Calculated properties

[r2SCAN+rVV10] a-SiN (atomic ratio Si:N = 45:55, density 2.714 g/cm³) (remark: a learned potential made the glass): mean Z*_N = -2.51 e, mean Z*_Si = 3.08 e
[r²SCAN] orthorhombic Al2IrHf [#63]: width of the photon-energy range with hyperbolic dispersion = 0.00 eV, average interband contribution to Im(ε) in the 800–2500 nm range = 30
[r²SCAN] tetragonal ZnRu2Nb [#123]: magnitude of the Ru quadrupole coupling constant = 79.3 MHz, highest Ru NQR frequency = 23.8 MHz, electric field gradient (EFG) V_zz at zinc nuclei = -0.54 ×10²¹ V/m², Zn-site field-gradient asymmetry parameter = 0.00, magnitude of the Zn quadrupole coupling constant = 1.58 MHz, highest Zn NQR frequency = 0.474 MHz
[r²SCAN] rhombohedral Cu15Pd2Ba2 [#166]: formation energy from the elements = 0.0 eV per atom
[r²SCAN] Hf6RuSb2 [P-62m]: absorptive part of the interband relative permittivity at 3 eV = 16, absorptive part of the interband relative permittivity at 5 eV = 11
[r²SCAN] orthorhombic NiNbB2 [#62]: optical absorption per unit volume of a small spherical particle in water between 400 and 700 nm = 14 μm²/μm³, optical absorption per unit volume of a small spherical particle in water between 700 and 1350 nm = 4.2 μm²/μm³
[r²SCAN] trigonal Zr2HfN3 [#164]: Drude plasma energy ħΩ_p = 7.94 eV, Fermi-surface rms average of v_F = 9.52 ×10⁵ m/s, product of electrical resistivity ρ and carrier mean free path λ = 7.80 ×10⁻¹⁶ Ω m², minimum plasma frequency = 7.78 eV, ω_p,max = 8.02 eV, resistivity–mean free path product along the best axis = 7.57 ×10⁻¹⁶ Ω m²
[r2SCAN+rVV10] trigonal CdBiFrCl6 [#149]: Cd–Cl nearest-neighbor distance = 2.64 Å, Bi–Cl nearest-neighbor distance = 2.72 Å, Fr–Cl nearest-neighbor distance = 3.51 Å
[r²SCAN] orthorhombic Al3InN2P2 [#35]: optical reflectance for 589 nm light = 23.33 %, n at 589 nm = 2.841, extinction coefficient at 589 nm = 0.263, n at 193 nm = 2.372, extinction coefficient at 193 nm = 2.183
[r2SCAN+D3(BJ)] rhombohedral GaS [#166]: lowest zone-center optical phonon frequency (negative if imaginary) = 83.46 cm^-1, Tr(κ_L)/3 at room temperature = 22.81 W/mK, lattice thermal conductivity κ_⊥ (normal to c) at room temperature = 32.90 W/mK, direction-averaged lattice contribution to the thermal conductivity at room temperature with every element isotopically pure = 24.07 W/mK [observed: GaS (P63/mmc): thermal conductivity 10 W/(m K) (single crystal, in the basal plane, 295 K, steady-state heat flow)]
[r²SCAN] hexagonal AlBaSi [#194]: electric field gradient (EFG) V_zz at aluminum nuclei = 0.61 ×10²¹ V/m², Al-site field-gradient asymmetry parameter = 0.00, magnitude of the Al quadrupole coupling constant = 2.17 MHz, highest Al NQR frequency = 0.651 MHz, electric field gradient (EFG) V_zz at silicon nuclei = 0.02 ×10²¹ V/m²
[r²SCAN] orthorhombic PtScSi2 [#62]: magnetic moment per atom = 0.0 Bohr magnetons per atom
[r²SCAN] orthorhombic HoAsSe [#62], 600 K (remark: metallic, and in good metals electrons carry most of the heat; the lattice part leaves out scattering by electrons, so may be too high): κ_ph = 2.7 W/mK, κ_L (isotopically pure) = 2.8 W/mK, lattice thermal conductivity at a crystallite size of 100 nm = 2.4 W/mK, lattice heat diffusivity = 1.5 mm²/s, isochoric heat capacity Cv = 1.87 MJ/(m³ K), C_v-weighted anharmonic phonon linewidth as % of frequency = 1.8
[r²SCAN] Ni5Te [C2/m]: N(E_F) with SOC = 0.94 per eV per atom
[r2SCAN+rVV10] Ag2Ga2TeS3 [C2], (001) surface: surface energy γ = 0.5 J/m²
[BLYP] MoB3 [R-3m]: formation energy from the elements = -0.3 eV per atom